Researchers measured SrRu4As12 (Im-3, Z = 2, polycrystal, powder X-ray diffraction) and found that its unit cell volume is 618.7 Å³, or 18.20 Å³ per atom. When CeB6 (Pm-3m, 7 atoms per cell, 298 K, diffraction) is measured, the unit cell volume is 70.99 Å³, or 10.14 Å³ per atom.